First-principles data

rhombohedral KIO₃
functional: DFT-PBE
remark: of the electrons alone, at long wavelengths
index of refraction: 1.86
birefringence magnitude: 0.128
measured: KIO3 (P1): refractive index 1.6967 (single crystal, at 589.3 nm, least principal value)